First-principles data

DFT (r2SCAN) predicts that Pd2Ag3 (P21/m) has a reflectivity for light of wavelength 450 nm of 55 %, a reflectivity for light of wavelength 550 nm of 60 %, a reflectivity for light of wavelength 633 nm of 62 % and a reflectivity for light of wavelength 650 nm of 62 %.
DFT (r2SCAN) gives CaYSbO (P4/nmm) a ΔH_f of -2.30 eV atom⁻¹.
DFT (r2SCAN) gives CuO (I4/m) a Weiss constant θ of -207 K.
DFT (r2SCAN) predicts that Co2Ni5 (C2/c) has a density ρ of 9.23 g/cm3, an atomisation energy per atom of 4.66 eV atom⁻¹ and a density of states at the Fermi energy of 1.10 per eV per atom.
hybrid DFT (HSE06) predicts that TiAlH6 (R-3) (remark: doubtful: a missing or small moment may come from starting with too little spin, or none) has a theoretical energy gap of 0.00 eV.
PET-OMat-S+D3(BJ) (machine-learned potential) gives RbLiSe (P4/nmm) (uniaxially strained by +2.4% along [100]) (remark: without LO-TO splitting) an ω_max(Γ) of 353 cm⁻¹.
r2SCAN + spin-orbit coupling predicts that CrMoO4F (P4/nmm) has a Cr orbital moment for magnetization along [110] of -0.034 μ_B.
DFT (r2SCAN) gives MnCoGe4 (I4/m) a magnetization M of 0.15 μB/atom.
r2SCAN+rVV10 predicts that CuPd2F6 (C2/c) has a nearest-neighbour bond length d(Cu–F) of 1.89 Å and a nearest-neighbour bond length d(Pd–F) of 1.98 Å.
DFT (r2SCAN) gives rocksalt hafnium(III) nitride a DOS within ~0.2 eV of E_F of 0.296 states/eV per atom, a Fermi velocity averaged over the Fermi surface of 11.14 10⁵ m/s, a direction-averaged Drude plasma frequency of 9.337 eV and a ⟨ρλ⟩ (orientational average) of 6.544 10⁻¹⁶ Ω m². When HfN (Fm-3m) is measured, the plasma energy is 8.09 eV (film, 295 K, Drude-Lorentz fit to published optical spectra).
DFT (r2SCAN) gives YLuTa2O8 (C2) a volume of 12.0 A^3/atom.
DFT (PBEsol) predicts that Hf5In11 (P4mm) has a theoretical energy gap of 0.00 eV.
DFT (PBEsol) gives ordered SrBr0.5Cl1.5 (P-4m2) an aggregate compressional wave velocity V_P of 3.912 km/s, a polycrystalline transverse sound velocity of 1.907 km/s and a Debye temperature from elastic wave velocities of 208.0 K.
DFT (r2SCAN) gives the oxygen-hydrogen pair (O_i–H_i) in α-aluminum(III) oxide a metastable (1+/0) level relative to the valence band maximum of 2.73 eV, a metastable acceptor ionization energy (0/1−) of 2.67 eV and a metastable (1−/2−) level relative to the valence band maximum of 6.94 eV.
r2SCAN+D4 gives the (010) facet of LiCaGaN2 (P21/c) (film thickness 10.3 Å) an E_vac − E_CBM of 1.85 eV.
DFT (PBEsol) predicts that Ni3Bi (I4/mmm) has a density ρ of 11.95 g/cm3, a mean NN distance of 2.657 Å, a lattice parameter a of 3.790 Å, a c of 7.450 Å and an average Bi-site bond length (12 nearest neighbors) of 2.665 Å.
r2SCAN with HSE06 band edges predicts that a tin atom occupying an arsenic lattice site (Sn_As) in Ca3Ge2As4 (P21/c) (4e Wyckoff site, (x, y, z) = (0.49, 0.2, 0.77)) has an acceptor ionization energy (0/1−) of 0.49 eV and a (0/1−) level's depth below the conduction band minimum of 0.73 eV.
r2SCAN+rVV10 predicts that D0a Cu3Al (100) with a NiAs-type RhTe (10-10) overlayer has a work of separation of 1.53 J m-2, a shortest film–substrate distance of 2.43 Å and a contact potential of -0.115 eV.
r2SCAN+rVV10 predicts that Mo (110)/YF3 (001) has an interfacial distance of 2.07 Å.
DFT (r2SCAN) predicts that Ba3Pd8Bi (R3m) has an imaginary dielectric function ε_2 (interband only) at 3 eV of 14 and an imaginary dielectric function ε_2 (interband only) at 5 eV of 6.9.
hybrid DFT (HSE06) gives Y2Cu(SO4)2(TeO3)2 (P-1) a theoretical lowest direct bandgap of 4.37 eV and a theoretical E_gap with SO coupling of 4.34 eV.
r2SCAN+rVV10 with HSE06 band edges gives the hydrogen interstitial (H_i) in BiO(IO3) (bismuthyl iodate) (Pca21) (at the chemical potentials of the host's decomposition phases) an E_form at the VBM (q = +1) of -0.87 eV and an E_form at the VBM (q = -1) of 3.91 eV.
r2SCAN+SOC gives ordered Ta0.8Nb0.2N (P-6m2) a volume of 10.8 A^3/atom.
vdW-DF-cx predicts that Cu substituting for Ni (site 3 of 3) in Ca2IrNi4Sb3 (C222) (1 in 12) (remark: doubtful: it includes the strain energy of another functional's geometry) has an energy of substitution of 0.32 eV.
DFT (r2SCAN) gives TiAuAl (F-43m) (600 K) a median phonon mean free path for heat conduction of 65 nm, a median group velocity v_g of the heat carriers of 2.5 km/s and a median lifetime of heat-carrying phonons of 25 ps.
r2SCAN+rVV10 predicts that cubic NbRuSb (110) with a cubic CuI (110) overlayer has a work of separation of 1.55 J m-2, a shortest film–substrate distance of 2.56 Å and an interface dipole potential step ΔV of 0.222 eV.
DFT (PBEsol) gives kesterite copper zinc tin selenide (I-4) (remark: without LO-TO splitting) an ω_max(Γ) of 222 cm⁻¹. Experimentally, it has a highest zone-centre phonon of 236 cm⁻¹ (powder, Raman).
r2SCAN+rVV10 gives the (211) facet of Ta2WSb (P42/mmc) an E_vac − E_F of 4.07 eV.
r2SCAN+rVV10 predicts that C9H9NO2 (P-1) has a band gap pressure coefficient of -45.4 meV/GPa, a theoretical dE_g/d ln V of 0.52 eV, a theoretical dE_g^dir/d ln V of 1.64 eV and a bulk modulus of 11.6 GPa.
r2SCAN+D4 gives the (0001) surface of AuBi2 (P-3m1) a surface energy per unit area of 0.44 J m-2.
DFT (r2SCAN) predicts that wurtzstannite copper cadmium germanium sulfide (300 K) has a lattice thermal conductivity along the a axis of 4.8 W/m·K, a lattice thermal conductivity κ_l in the b direction of 3.7 W/m·K and a lattice thermal conductivity along [001] of 4.7 W/m·K.
DFT (r2SCAN) gives MnFeGa (Pnma) a d(log moment)/d(log volume) of 0.65 and a bulk modulus of 126 GPa.